VGaIn$_{2}$O$_{6}$ in R3
functional: r2SCAN+U
net magnetic moment: 0.0 μB/atom

TiCu$_{2}$Rb$_{2}$S$_{4}$ in P4$_{2}$/mcm, +0.5% biaxial strain in the (001) plane
functional: TPSS
computed band gap: 1.8 eV
experimental value: unstrained TiCu2Rb2S4 (P42/mcm): band gap 2.19 eV (optical absorption)

Mg3Rh2Cu3 in Pmmm
functional: r2SCAN
field gradient Vzz (Rh): -3.01 ×10²¹ V/m²
field gradient's asymmetry (Rh): 0.86

Sc2BiSbTe6 in Pm, sheet, 1 layer
functional: r2SCAN+D3(BJ)
cleavage energy: 0.4 J/m2

Al in W at 400 K
functional: r2SCAN
free energy of segregation to grain boundaries: -0.604 eV
segregation energy at the deepest site: -0.798 eV
volume added per dissolved atom: -1.425 Å³

In$_{4}$Ba$_{5}$Te$_{4}$S$_{7}$ in Imm2
functional: r2SCAN+rVV10
rms displacement along one axis at 0 K (Ba): 0.042 Å
rms displacement along one axis at 0 K (In): 0.042 Å
rms displacement along one axis at 0 K (Te): 0.044 Å
rms displacement along one axis at 0 K (S): 0.056 Å

Cr$_{3}$RbO$_{8}$ in C2/m
functional: GW (G0W0@r2SCAN)
computed band gap: 2.8 eV

NbCuCs$_{2}$Se$_{4}$ in Fddd
functional: r2SCAN+rVV10 shifted to the HSE06 gap
refractive index at long wavelengths: 2.27
electronic permittivity: 5.17
refractive index at 589 nm: 2.47
birefringence at long wavelengths: 0.208
birefringence at 589 nm: 0.286
onset of direct absorption at 1 per μm: 2.91 eV